First-principles data

r2SCAN+U predicts that CoPuO4 [Cmmm] has a net magnetization of 0.00 μ_B/atom.
r2SCAN+rVV10 predicts that I41/amd Sn(110) on Pc Ag2ZnSiS4(010) (remark: this method failed a lab check: work of separation) has a work per unit area to separate the interface into two free surfaces of 0.54 J m-2.
r2SCAN + spin-orbit coupling gives K5AlW6O22 [C2] a spin splitting of the valence band of 0.00 meV, an energy separation of the spin-split conduction bands of 9 meV and a conduction band spin splitting parameter αc of 0.12 eV Å.
DFT-r2SCAN predicts that YPt6Al [P4/mmm] has a (ρλ)_max (worst transport axis) of 14.0 ×10⁻¹⁶ Ω m².
r2SCAN+rVV10 gives Ca2CuSb2 [Cmc21] a Cu-site Vzz of -1.26 ×10²¹ V/m², an EFG asymmetry (Cu) of 0.60, a magnitude of the Cu quadrupole coupling constant of 6.69 MHz and a position of the highest-frequency peak in the copper NQR spectrum of 3.54 MHz.
r2SCAN+rVV10 gives P63/mmc Er(0001) on P-3m1 SrMg2N2(0001) a shortest interfacial contact distance of 2.67 angstrom and an interfacial dipole of 2.16 eV.
HISS gives CaGa2S2Te2 [C2] a lowest zone-centre optic mode frequency (negative when imaginary) of 51.82 1/cm.
r2SCAN+rVV10 gives MgHf4Te8 [R-3m] a (ρλ)_max (worst transport axis) of 91.0 ×10⁻¹⁶ Ω m².
DFT-r2SCAN predicts that Mn4NiIrAs [P4/mmm] has a modulus of rigidity of 57 GPa and a Young's modulus of 144 GPa.
phonons at Γ and the response to a field (r2SCAN+rVV10) predicts that Y2Se3 [Fddd] has a static dielectric constant used in AMSET of 14.7 and an effective polar optical phonon energy of 29 meV.
DFT-r2SCAN predicts that La8PdPt5 [I-4] has a minimum La–Pt interatomic distance of 2.91 angstrom and a minimum La–Pd interatomic distance of 2.96 angstrom.
DFT-r2SCAN gives K3PaTa2O9 [P-3m1] a minimum Ta–O interatomic distance of 1.99 angstrom, a minimum Pa–O interatomic distance of 2.17 angstrom and a minimum K–O interatomic distance of 2.88 angstrom.
r2SCAN+D3(BJ)-ATM gives a MgCu2In(11-20) slab [P63/mmc] (10.9 Å thick film) a work function of 4.53 eV.
DFT-r2SCAN predicts that Mg2Rh9Zn [P4/mmm] has a (ρλ)_max (worst transport axis) of 8.30 ×10⁻¹⁶ Ω m².
DFT-r2SCAN predicts that hexagonal WSi2 [P6222] has a mean atomic volume of 13.3 Å3/atom. Measurements on WSi2 (I4/mmm) find a volume of 13.48 Å³/atom (diffraction).
r2SCAN+U predicts that GaCrF6 [R-3] has a Nv at 300 K of 5.3e+20 cm⁻³, an E(VB) − E(VB−1) in the spin channel of the valence-band maximum of 0.06 eV and an energy distance to the opposite-spin VBM of 2.14 eV.